Task: estimate the r2SCAN+rVV10 result for Se5 Ta1 (Cmcm).
Answer: bare intraband plasma frequency ħω_p 3.54 eV, unscreened plasma energy (minimum over polarisation directions) 0.67 eV, energy of the lowest plasmon mode 19.97 eV, opaque-surface solar absorptance α_sol 56 % and spectral width of the hyperbolic regime 0.11 eV

Q: What does r2SCAN give for Mn1 N4 Ni1 Ti2 (Cmmm)?
A: The magnetization M is 0.00 μB/atom.

Q: What does r2SCAN give for Ge2 O6 Rb2 Zn1 (C222_1)?
A: The average volume per atom is 16.2 Å³/atom.

Task: estimate the r2SCAN result for C2 Hf3 Si1 (P6_3/mmc).
Answer: crystallographic density D_x 11.20 g/cc, energy relative to the most stable decomposition products 58 meV per atom, cohesive energy (E_coh) 7.45 eV atom⁻¹ and electronic density of states at the Fermi level N(E_F) 0.27 per eV per atom

Task: estimate the HSE06 result for N2 Sr1 Zn2 (P-3m1).
Answer: calculated E_g 1.65 eV
As measured, it has a band gap of 1.6 eV (powder).

Q: What does r2SCAN give for Mo6 N9 Sc2 (P6_3/mcm)?
A: The formation enthalpy is -0.99 eV atom⁻¹.

Task: estimate the r2SCAN result for MgZn2TeO6 (C2/c).
Answer: energy above the convex hull 0.0 meV per atom, cohesive energy (E_coh) 4.17 eV atom⁻¹, crystallographic density D_x 5.52 g/cc and SOC-corrected formation energy -1.763 eV atom⁻¹

Q: What does r2SCAN+rVV10 give for CsHgSbTe3 (Cmc21)?
A: The energy above the convex hull is 0.0 meV per atom, the cohesive energy (E_coh) is 2.48 eV atom⁻¹, the crystallographic density D_x is 6.34 g/cc and the SOC-corrected formation energy is -0.511 eV atom⁻¹.

Q: What does r2SCAN give for FeGa2S4 (iron thiogallate) (I-42m)?
A: The minimum gallium–sulfur bond distance d_min is 2.29 Å and the minimum iron–sulfur bond distance d_min is 2.32 Å.

Task: estimate the r2SCAN result for Au1 Co1 Pd1 Sn2 (P3m1).
Answer: N(E) within ~0.2 eV of E_F 0.481 states/eV per atom

Task: estimate the PBEsol result for TaO (tantalum monoxide) (R-3m) (P = 4 GPa).
Answer: N(E) within ~0.2 eV of E_F 0.419 states/eV per atom and Fermi velocity averaged over the Fermi surface 7.931 10⁵ m/s

Task: estimate the r2SCAN+rVV10 result for NbTe2 (niobium ditelluride) (R-3m).
Answer: Bader volume averaged over Nb sites 16.0 Å3 and Bader volume averaged over Te sites 33.2 Å3